Calculated properties

GGA-PBEsol predicts that tetragonal WRu₃CoSi₅ [P4mm] has an enthalpy of formation of -0.50 eV atom⁻¹. r²SCAN predicts that orthorhombic CaCu₂O₄ [Pmna] has a magnitude of e²qQ/h at the Cu site of 50.7 MHz and a maximum copper nuclear quadrupole resonance (NQR) frequency of 25.3 MHz. r²SCAN predicts that orthorhombic Li₂ZnGeO₄ [Pmn2₁] has a √⟨u²⟩ per Cartesian component for Li at 0 K of 0.078 Å, a √⟨u²⟩ per Cartesian component for Zn at 0 K of 0.043 Å, a √⟨u²⟩ per Cartesian component for Ge at 0 K of 0.036 Å and a √⟨u²⟩ per Cartesian component for O at 0 K of 0.055 Å. r2SCAN + spin-orbit coupling predicts that rhombohedral K₃Cu₃P₂ [R-3m] (remark: The undoped crystal's own electrons and holes change the coefficient by 10 μV/K or more up to 10¹⁸ per cm³ at 900 K, and the second set's often at heavier doping and lower temperature too. Those values hang on the gap, and on giving electrons and holes the same relaxation time. r2SCAN usually makes a gap too narrow. HSE06 gives these bands a gap of 2.08 eV) has an intrinsic thermopower at 900 K of -604 uV/K. r²SCAN predicts that Gd2O3 [Ia-3] has a mass density of 7.64 g/cm³ and an E_coh of 7.03 eV atom⁻¹. When Gd2O3 (Ia-3) is measured, the density is 7.407 g/cm³ (body-centred cubic, 288 K). r²SCAN gives orthorhombic Nb₁₂In₃Si [Pmmm] an average volume per atom of 18.2 Å3/atom. r2SCAN+rVV10 gives triclinic Ag₅S₃ [P-1] a mass density of 6.77 g/cm³, an energy above the lowest-energy combination of other phases of 46 meV atom⁻¹ and an E_coh of 3.19 eV atom⁻¹. rMS-RPBEl gives monoclinic MoAu₄ [C2/m] (-1% (010) biaxial strain) a density of states within about 0.4 eV of the Fermi energy of 0.669 states/eV per atom and a largest local magnetic moment (spin contribution) of 1.623 μ_B. r²SCAN predicts that BaSnPoO6 [P312] has an energy above the convex hull of 20 meV atom⁻¹, an E_coh of 4.44 eV atom⁻¹, a mass density of 6.17 g/cm³ and a heat of formation with spin-orbit effects included of -1.633 eV atom⁻¹. r2SCAN+U predicts that cubic Mn₂Pt₂O₇ [Fd-3m] (at T = 300 K) has a cubic force at classical thermal amplitudes (% of harmonic) of 12, a percent of heat-carrying phonon scattering due to four-phonon processes of 6 and a percent of lattice heat conduction due to interband phonon tunneling of 7. r²SCAN gives cubic V₂SiO₇ [Pa-3] an energy above the convex hull of 57 meV atom⁻¹, an E_coh of 5.97 eV atom⁻¹ and a mass density of 2.97 g/cm³. r2SCAN shifted to the HSE06 gap predicts that cubic NaTl₂GaF₆ [Fm-3m] has a static refractive index n(0) of 1.73, a high-frequency dielectric constant ε_∞ of 3.00, a real part of the complex refractive index at 589 nm of 1.76, a V-number of 36, a threshold energy for direct absorption of 1 per micrometer of 5.59 eV and a theoretical absorption onset energy minus bandgap of 0.00 eV. MACE-MPA-0 (machine-learned potential) predicts that trigonal La₂Au₆Al [P-3m1] has an incompressibility of 81 GPa. HSE gives the O_As-O_As associate in AlAs (remark: the host may rearrange around O_As–O_As(0)) an association energy (positive if bound) for Fermi level in the middle of the gap of 0.95 eV and an association energy (positive if bound) for neutral defects of 1.71 eV. r²SCAN gives monoclinic ordered BaMgTe₁.₅Se₀.₅ [Pm] a total (electronic + ionic) dielectric constant of 17.2. r2SCAN with HSE06 band edges predicts that the point defect Hfᵢ in distorted perovskite CaHfS₃ (remark: further charges may be stable) has a (+4/+3) transition level above the valence band of 1.57 eV, a (+4/+3) transition level below the conduction band of 0.77 eV, a (+2/+1) double donor level above the valence band of 2.13 eV and a (+2/+1) double donor level below the conduction band of 0.21 eV. HSE gives tetragonal FePa₄O₁₀ [I4/m] a theoretical band gap of 0.00 eV. r²SCAN gives tetragonal HfMn₄Ni₁₅ [P4/mmm] a magnetisation μ_0M of 1.13 T and a spin polarisation P(E_F) of -38 %. SCAN+rVV10 predicts that hexagonal YTiZr₆ [P-6m2] has a density of states within about 0.2 eV of the Fermi energy of 0.729 states/eV per atom. r²SCAN predicts that tetragonal Ag₅Zn [P4/mmm] has a mean Bader basin volume V_Bader of Ag of 17.4 Å3 and a mean Bader basin volume V_Bader of Zn of 13.3 Å3. GGA-PBEsol gives rhombohedral AuSiAs [R3m] (under uniaxial strain of -1.5% in the [11-20] direction) a lowest zone-center optical phonon frequency (negative if imaginary) of 76.39 cm-1. r²SCAN gives tetragonal CdGaAlS₄ [I-4] (gap: G0W0, wavelength: 589, thickness: 500) a theoretical Kane energy at the minimum direct band gap of 8.34 eV. r2SCAN+rVV10 with HSE06 band edges predicts that TeO₂(101) on a Ba₅Ta₄O₁₅(0001) substrate has a valence band discontinuity ΔE_v (positive if higher in the film) of -0.32 eV and a conduction band discontinuity ΔE_c (positive if higher in the film) of -0.55 eV. rMS-RPBEl gives TmMn2Ge2 [I4/mmm] (+1.5% biaxial strain in the (110) plane) a density of states within about 0.2 eV of the Fermi energy of 1.293 states/eV per atom, an electron spin polarization in an energy window around E_F of -75.73 % and a largest local magnetic moment (spin contribution) of 2.417 μ_B. In the lab, unstrained TmMn2Ge2 (I4/mmm) shows an ordered moment of 6.63 μB (polycrystal, for Tm, 2 K, neutron powder diffraction). r2SCAN with HSE06 band edges predicts that the point defect Cr_Al in krieselite (Al₂GeO₄F₂) (remark: further charges may be stable) has a zero-phonon line for electron capture in charge state +1 of 4.83 eV, a relaxation energy for electron capture in charge state +1 of 1.10 eV, an average phonon energy for electron capture in charge state +1 of 91 meV, a HR factor S, lower limit (e⁻ capture, charge state +1) of 12.1 and a luminescence band maximum for radiative capture of an electron by the defect with charge +1 of 3.73 eV. r2SCAN+rVV10 shifted to the HSE06 gap gives hexagonal LiBa₂CuAs₂ [P-6m2] a theoretical absorption onset energy minus bandgap of 0.32 eV, a threshold energy for direct absorption of 10 per micrometer of 1.94 eV, an absorption coefficient at 589 nm from direct transitions of 19 per μm and an ideal solar cell efficiency for a 0.5 μm thick absorber with direct absorption only of 25.3 %. r2SCAN+rVV10 gives rhombohedral SrAl₂As₂ [R-3m] (remark: doubtful: it includes the strain energy of another functional's geometry) an enthalpy of formation of -0.81 eV atom⁻¹. r²SCAN predicts that HfZr2TiO8 [I-42m] (+2% biaxial strain in the (001) plane) has a ΔE vs. the undeformed cell of 13.92 meV atom⁻¹ and a mean in-plane stress (negative in compression) of 9.844 GPa. r²SCAN gives Ca5Ga2P6 [Pbam] a m_e*[001] of 0.20 m0, an electron effective mass along [010] of 0.56 m0 and an electron effective mass along a of 1.1 m0. PET-OMat-S (machine-learned potential) predicts that NbCo2 [P63/mmc] (-3% biaxial strain in the (10-10) plane) has a ΔE vs. the undeformed cell of 29.30 meV atom⁻¹ and a mean in-plane stress (negative in compression) of -13.12 GPa. r2SCAN+D3(BJ) gives α-SnO [P4/nmm] (shear strain of +1.2% between the [001] and [110] directions) an average nearest-neighbor distance of 2.216 Å, a minimum first-shell distance around O of 2.216 Å and a maximum first-shell O–neighbour separation r_max of 2.217 Å. optB86b-vdW predicts that SbCl4F [I4/m] has an average volume per atom of 25.4 Å3/atom.